| compound | space group | functional | remark | formation enthalpy [eV per atom] | experiment |
|---|---|---|---|---|---|
| La2AgAl | P4/mmm | r²SCAN | - | -0.33 | - |
| Sr2Pd3Si2 | C2/m | r²SCAN | - | -0.72 | - |
| Mg6PtAg2 | P-3m1 | r²SCAN | - | -0.30 | - |
| La2PTe | R-3m | r2SCAN+rVV10 | - | -1.91 | - |
| Sc6IrCo5 | Cmmm | vdW-DF-cx | doubtful: it includes the strain energy of another functional's geometry | -0.51 | - |
| Ni2(SeO3)(SeO4) | Cm | r2SCAN+U+rVV10 | - | -0.87 | - |
| FeTaNbS6 | P1 | r2SCAN+D3(BJ) | - | -1.03 | - |
| Sc11Mg9Ni4 | Cmmm | r²SCAN | - | -0.19 | - |
| Ce2NiB10 | Pbam | r²SCAN | - | -0.62 | - |
| Sr2ZnAl7 | P-4m2 | r²SCAN | - | -0.27 | - |
| Th3ZrC4 | R-3m | HSE | - | -0.41 | - |
| Hf2Zr2Se7Te | Pm | r2SCAN+D3(BJ) | - | -1.49 | - |
| MgZr | P4/nmm | GGA-PBEsol | - | -0.03 | - |
| HfTi3Ga2 | P-3m1 | HSE | doubtful: it includes the strain energy of another functional's geometry | -0.41 | - |
| MnPt3 | I4/mmm | r²SCAN | - | -0.44 | - |
| hexagonal barium vanadium sulfide | - | r²SCAN | - | -1.63 | - |
| CsNbO2F2 | Pc | GGA-PBEsol | - | -2.90 | - |
| Mg3ScS4 | Cmmm | r²SCAN | - | -1.73 | - |
| KGaSb4 | Pnma | r2SCAN+rVV10 | - | -0.31 | - |
| Ca2FePtO6 | C2/m | r2SCAN+U | - | -2.02 | - |
| LiGdF4 (lithium gadolinium fluoride) | I41/a | rVV10 | - | -3.88 | - |
| K3MoF6 | Fm-3m | r2SCAN+U | - | -2.95 | - |
| SiSe2 | Cmce | r2SCAN+rVV10 | - | -0.50 | SiSe2 (Ibam): formation enthalpy -180 kJ/mol (298 K, thermochemical tables) |
| Pt2SiS4 | R-3m | r2SCAN+rVV10 | - | -0.45 | - |
| GdClF2 | Cmcm | r²SCAN | - | -3.81 | - |
| Zn2NF (zinc nitride fluoride) | I41/amd | r²SCAN | - | -0.94 | - |
| Au2GaSb | P-6m2 | r²SCAN | - | -0.08 | - |
| CAs2O5 | P1 | r2SCAN+rVV10 | - | -1.27 | - |
| Pd8GaBi2 | C2/m | r²SCAN | - | -0.31 | - |
| Rh3IrSn4 | Pm | r²SCAN | - | -0.43 | - |
| Sr2Au4In3Sn | P-4m2 | r²SCAN | - | -0.60 | - |
| SrSc2IrO6 | Pmc21 | r²SCAN | - | -2.76 | - |